Calculated properties

Within r²SCAN, orthorhombic IrNiO4 (space group Cmmm) is found to have an antiferromagnetic-to-paramagnetic transition temperature of 357 K, a mean-field ordering temperature of 506 K, a magnon bandwidth of 363 meV and a maximum magnon propagation speed of 54 km/s.

orthorhombic AgCrS4Ti (space group I2_12_12_1) was studied in r²SCAN, where its antiferromagnetic-to-paramagnetic transition temperature equals 59 K, its mean-field ordering temperature equals 114 K, its Curie–Weiss θ equals 65 K, its magnon bandwidth equals 38 meV, its maximum magnon propagation speed equals 4.5 km/s and its velocity of the slowest spin waves equals 2.3 km/s.

Within r2SCAN+U+rVV10, triclinic Ag2Br6KMn (space group P1) is found to have an antiferromagnetic-to-paramagnetic transition temperature of 12 K, a mean-field ordering temperature of 39 K, a Curie–Weiss θ of -15 K, a magnon bandwidth of 6.6 meV and a maximum magnon propagation speed of 4.4 km/s.

Experimentally, Cu2(OH)3Cl (P21/m) has a Néel temperature of 7.2 K. Within r2SCAN+U+rVV10, Cu2(OH)3Cl (space group P21/m) is found to have an antiferromagnetic-to-paramagnetic transition temperature of 13 K, a mean-field ordering temperature of 27 K, a Curie–Weiss θ of -3.9 K, a magnon bandwidth of 22 meV, a maximum magnon propagation speed of 2.0 km/s and a velocity of the slowest spin waves of 1.0 km/s.

Within r2SCAN+rVV10, BaRuCl6 (space group C2/c) is found to have an antiferromagnetic-to-paramagnetic transition temperature of 29 K, a mean-field ordering temperature of 41 K, a Curie–Weiss θ of -36 K, a magnon bandwidth of 12 meV, a maximum magnon propagation speed of 7.2 km/s and a velocity of the slowest spin waves of 4.0 km/s.

In the lab, CoO6SbSr2 (phase not stated) shows a Néel temperature of 35 K (approximate). tetragonal CoO6SbSr2 (space group I4/mmm) was studied in r²SCAN, where its antiferromagnetic-to-paramagnetic transition temperature equals 94 K, its mean-field ordering temperature equals 165 K, its Curie–Weiss θ equals -353 K, its magnon bandwidth equals 38 meV, its maximum magnon propagation speed equals 22 km/s and its velocity of the slowest spin waves equals 7.3 km/s.

Within r²SCAN, Fr2MnH5 (space group I4mm) is found to have an antiferromagnetic-to-paramagnetic transition temperature of 13 K, a mean-field ordering temperature of 32 K, a Curie–Weiss θ of -31 K, a magnon bandwidth of 4.2 meV and a maximum magnon propagation speed of 2.9 km/s.

Within r²SCAN, orthorhombic CrCuGeS4 (space group Imma) is found to have an antiferromagnetic-to-paramagnetic transition temperature of 96 K, a mean-field ordering temperature of 142 K, a Curie–Weiss θ of -57 K, a magnon bandwidth of 38 meV, a maximum magnon propagation speed of 13 km/s and a velocity of the slowest spin waves of 4.1 km/s.

Within r2SCAN+rVV10, monoclinic potassium hexaiodotechnetate (space group P2_1/c) is found to have an antiferromagnetic-to-paramagnetic transition temperature of 12 K, a mean-field ordering temperature of 22 K, a Curie–Weiss θ of -53 K, a magnon bandwidth of 6.5 meV, a maximum magnon propagation speed of 5.5 km/s and a velocity of the slowest spin waves of 1.2 km/s.

monoclinic Fe2Sc2Zr3 (space group C2/m) was studied in r²SCAN, where its antiferromagnetic-to-paramagnetic transition temperature equals 358 K, its mean-field ordering temperature equals 494 K, its Curie–Weiss θ equals 81 K, its magnon bandwidth equals 231 meV, its maximum magnon propagation speed equals 56 km/s and its velocity of the slowest spin waves equals 31 km/s.

orthorhombic CuGd2RbSe4 (space group Cmcm) was studied in r2SCAN+rVV10, where its antiferromagnetic-to-paramagnetic transition temperature equals 10 K, its mean-field ordering temperature equals 15 K, its Curie–Weiss θ equals -19 K, its magnon bandwidth equals 1.2 meV, its maximum magnon propagation speed equals 0.62 km/s and its velocity of the slowest spin waves equals 0.32 km/s.

monoclinic Mg2MnTe3 (space group Cc) was studied in r²SCAN, where its antiferromagnetic-to-paramagnetic transition temperature equals 17 K, its mean-field ordering temperature equals 104 K, its Curie–Weiss θ equals -106 K, its magnon bandwidth equals 11 meV and its maximum magnon propagation speed equals 6.6 km/s.

GaSnMoO6 (space group P42nm) was studied in r2SCAN+U, where its antiferromagnetic-to-paramagnetic transition temperature equals 38 K, its mean-field ordering temperature equals 50 K, its Curie–Weiss θ equals -52 K, its magnon bandwidth equals 26 meV, its maximum magnon propagation speed equals 19 km/s and its velocity of the slowest spin waves equals 9.0 km/s.

triclinic BaCo4O12Sr3 (space group P1) was studied in r2SCAN+U, where its antiferromagnetic-to-paramagnetic transition temperature equals 8.6 K, its mean-field ordering temperature equals 19 K, its Curie–Weiss θ equals -11 K, its magnon bandwidth equals 14 meV and its maximum magnon propagation speed equals 3.5 km/s.

Within r²SCAN, cubic Co2HfZn (space group Fm-3m) (remark: The state that began with all its spins parallel has lost its moments, and lies 68 meV per spin above this order in r2SCAN, which is far less than parallel spins do in the model. So its spins don't follow the model, and none of these values can be relied on) is found to have an antiferromagnetic-to-paramagnetic transition temperature of 433 K, a mean-field ordering temperature of 543 K, a Curie–Weiss θ of -495 K, a magnon bandwidth of 612 meV and a maximum magnon propagation speed of 190 km/s.

orthorhombic BaMnS3Sr (space group Pnma) was studied in r²SCAN, where its antiferromagnetic-to-paramagnetic transition temperature equals 35 K, its mean-field ordering temperature equals 227 K, its Curie–Weiss θ equals -270 K and its magnon bandwidth equals 26 meV.

tetragonal Al2CuFeIr2Zr2 (space group P-4m2) was studied in r²SCAN, where its antiferromagnetic-to-paramagnetic transition temperature equals 676 K, its mean-field ordering temperature equals 897 K, its magnon bandwidth equals 375 meV and its maximum magnon propagation speed equals 91 km/s.

tetragonal BaLaO6RuZn (space group I-4) was studied in r²SCAN, where its antiferromagnetic-to-paramagnetic transition temperature equals 16 K, its mean-field ordering temperature equals 44 K, its Curie–Weiss θ equals -122 K, its magnon bandwidth equals 14 meV and its maximum magnon propagation speed equals 8.6 km/s.

monoclinic Co4MgO8 (space group C2) was studied in r2SCAN+U, where its antiferromagnetic-to-paramagnetic transition temperature equals 11 K, its mean-field ordering temperature equals 15 K, its Curie–Weiss θ equals -12 K, its magnon bandwidth equals 9.1 meV, its maximum magnon propagation speed equals 3.4 km/s and its velocity of the slowest spin waves equals 1.6 km/s.

Experimentally, KMnCl3 (Pnma) has a Néel temperature of 100 K (roughly). Experimentally, KMnCl3 (phase not stated) has a Curie-Weiss temperature of -74 K (fit between 18 and 300 C, magnetic susceptibility). KMnCl3 (space group Pnma) was studied in r2SCAN+U, where its antiferromagnetic-to-paramagnetic transition temperature equals 77 K, its mean-field ordering temperature equals 111 K, its Curie–Weiss θ equals -131 K, its magnon bandwidth equals 11 meV and its maximum magnon propagation speed equals 5.1 km/s.

Within r2SCAN+U, CaCoF4 (space group Cmmm) is found to have an antiferromagnetic-to-paramagnetic transition temperature of 2.1 K, a mean-field ordering temperature of 8.3 K and a Curie–Weiss θ of -9.1 K.

monoclinic Ba2IrO6Pb (space group C2/m) was studied in r²SCAN, where its antiferromagnetic-to-paramagnetic transition temperature equals 61 K, its mean-field ordering temperature equals 90 K, its Curie–Weiss θ equals -164 K, its magnon bandwidth equals 23 meV, its maximum magnon propagation speed equals 15 km/s and its velocity of the slowest spin waves equals 6.5 km/s.

tetragonal AlCo2Sc (space group P4/mmm) was studied in r²SCAN (remark: The state that began with all its spins parallel has moments of quite other sizes, and lies 21 meV per spin above this order in r2SCAN, which is far less than in the model. So its spins don't follow the model, and none of these values can be relied on), where its antiferromagnetic-to-paramagnetic transition temperature equals 412 K, its mean-field ordering temperature equals 482 K and its Curie–Weiss θ equals 32 K.

monoclinic CrTa5 (space group C2/m) was studied in r²SCAN, where its antiferromagnetic-to-paramagnetic transition temperature equals 39 K, its mean-field ordering temperature equals 67 K and its magnon bandwidth equals 143 meV.